DFT results

formula & space group & system & observed & theory & remark & result \\
\hline
magnesium iron germanide (MgFeGe$_2$) & No. 63 & - & - & r2SCAN meta-GGA & - & resistivity times mean free path along worst axis 45.0 ×10⁻¹⁶ Ω m² \\
intermetallic Mg$_3$Cu$_2$ & No. 164 & - & - & r2SCAN meta-GGA & - & volume 18 Å³/atom \\
intermetallic HoPtGa & No. 62 & - & - & r2SCAN meta-GGA & metallic, and in good metals electrons carry most of the heat & electronic thermal conductivity by Wiedemann Franz at 300 K 22 W/(m K); bulk over shear modulus 3.61; longitudinal sound speed 3.74 km/s; transverse sound speed 1.68 km/s; mean sound speed 1.89 km/s; Debye temperature 211 K; minimum lattice thermal conductivity 0.55 W/(m K) \\
LaSF & P4/nmm & +0.5% biaxial strain in the (001) plane & unstrained LaSF (P4/nmm): optical gap = 2.8 eV (at an unstated temperature) & HSE06 hybrid DFT & - & computed smallest direct gap 2.238 eV \\